{"formula": "Cl4ReSeTe", "sg": "I-4, #82", "xc": "r²SCAN+rVV10", "formation energy [eV atom⁻¹]": -0.76}
{"formula": "C16H4Br4N4", "sg": "P-1, #2", "xc": "rVV10", "formation energy [eV atom⁻¹]": 0.08}
{"formula": "AcAgSSe", "sg": "R-3m, #166", "xc": "r²SCAN+rVV10", "formation energy [eV atom⁻¹]": -1.56}
{"formula": "BGdN2", "sg": "R-3c, #167", "xc": "r²SCAN+rVV10", "formation energy [eV atom⁻¹]": -1.65}
{"formula": "Ca3I2MgNP", "sg": "Pm, #6", "xc": "PET-MAD-S 1.6+D3(BJ) (machine-learned potential)", "formation energy [eV atom⁻¹]": -1.48}
{"formula": "BNaS4Si", "sg": "I-4, #82", "xc": "LAK", "remark": "doubtful: it includes the strain energy of another functional's geometry", "formation energy [eV atom⁻¹]": -0.85}
{"formula": "sulvanite Cu3NbTe4", "xc": "r²SCAN+rVV10", "formation energy [eV atom⁻¹]": -0.33}
{"formula": "Ge5SiSn", "sg": "P-1, #2", "xc": "DFT (r2SCAN)", "formation energy [eV atom⁻¹]": 0.03}
{"formula": "Mg2Mn5Se2Te5", "sg": "R3m", "xc": "DFT (r2SCAN)", "remark": "not the ground state", "formation energy [eV atom⁻¹]": -0.79}
{"formula": "Hg3S3SeTe2Zn3", "sg": "Cm, #8", "xc": "r²SCAN+D3(BJ)", "formation energy [eV atom⁻¹]": -0.46}
{"formula": "Ba4SSeTe2", "sg": "Pmm2, #25", "xc": "LAK", "remark": "doubtful: it includes the strain energy of another functional's geometry", "formation energy [eV atom⁻¹]": -2.15}
{"formula": "hexagonal InNi3", "measured": "formation enthalpy -46.93 kJ/mol, or -0.1216 eV/atom (298.15 K, experimental value quoted from Schmid)", "xc": "DFT (PBEsol)", "formation energy [eV atom⁻¹]": -0.09}